| Compound | Symmetry | System | Functional | Remark | Result | experiment |
|---|---|---|---|---|---|---|
| CdTeMoO₆ | No. 113 | sheet, 1 monolayer | rev-vdW-DF2 | - | electron band mass 1.09 m_e | - |
| FrTlSn₂Po₆ | No. 1 | - | DFT (r2SCAN) | - | mass per unit volume 7.18 g/cm^3; ΔE vs. competing phases 41 meV atom⁻¹ | - |
| Li₅PS₄Br₂ | No. 31 | temperature: 300 | Boltzmann equation in PET-MAD, on a structure that the potential relaxed and DFT didn't | - | off-diagonal share of the lattice thermal conductivity at room temperature in an MLIP-based BTE calculation 10 %; 4-phonon scattering normalised by total scattering for heat-transporting modes at room temperature (phonon Boltzmann equation, MLFF) 15 %; phonon MFP at 50% of cumulative κ_L at room temperature from the Boltzmann transport equation with an MLIP 37.2 nm | - |
| magnesium phosphide | No. 164 | - | DFT (PBEsol) | - | single-crystal elastic constant C13 33.22 GPa; single-crystal elastic constant C33 104.0 GPa; single-crystal elastic constant C44 33.14 GPa; isotropic Poisson ratio (VRH) 0.297; polycrystalline longitudinal sound velocity 6.696 km s⁻¹; transverse sound velocity v_t of the polycrystalline aggregate 3.596 km s⁻¹ | - |
| Rb₄Te | No. 166 | - | rev-vdW-DF2 | - | volume 67.8 A^3/atom | - |
| vulcanite copper monotelluride | - | - | DFT (r2SCAN) | - | ΔH_f -0.08 eV/atom | formation enthalpy = -23.19 kJ/mol (powder, 298 K, high-speed emf) |
| epsilon-zinc hydroxide | - | - | r²SCAN+D4 | - | ΔH_f -1.30 eV/atom | formation enthalpy = -153.74 kcal/mol (ε, 298.15 K) |
| SiO2: α-quartz with 1 N and 2 Si added, and 1 O removed, in charge state −1, structure 738892 | - | - | PBEsol | - | energy relative to the starting structure -5.92 eV | - |
| manganese(II) oxide | No. 194 | - | r²SCAN+U | - | maximum atomic magnetic moment μ_max 4.09 μB; magnetization 0.00 T; energy of the lowest non-ferromagnetic order relative to the ferromagnetic state -90 meV per magnetic atom | MnO (phase not stated): ordered moment = 4.58 μB (for Mn, type-II antiferromagnetic phase) |
| B2 MgAu | - | -0.8% axial strain in the [001] direction | DFT (PBEsol) | - | volume 17.3 A^3/atom | unstrained MgAu (Pm-3m): volume = 17.48 Å³/atom (diffraction) |
| Ca2P2Se6 | P21/c | - | r²SCAN+rVV10 | - | magnetic moment 0.00 μ_B/atom | - |
| PaCoGe | C2/m | - | DFT (r2SCAN) | - | mass per unit volume 11.00 g/cm^3; ΔE vs. competing phases -86 meV atom⁻¹; cohesive energy 5.56 eV/atom; total density of states (TDOS) at E_F 0.33 per eV per atom | - |
| Ti–GaAs(110) junction with 2 ML of MgS inserted at the interface | - | - | DFT (PBEsol) | - | W_sep 1.29 J/m² | - |
| Li2VO2(PO4) | Pna21 | - | r²SCAN+U | the crystal is unstable | lower limit of the electrochemical stability window vs. Li 4.04 V | - |
| SrPbF4 | P4/nmm | - | r²SCAN+rVV10 | - | self-trapping energy E_ST of a hole 1.38 eV; hole polaron level above the VBM 2.97 eV; energy barrier for small-polaron hopping of holes 0.41 eV | - |
| ZnSbO₂Br | No. 63 | - | r²SCAN+D4 | - | mass per unit volume 4.43 g/cm^3 | - |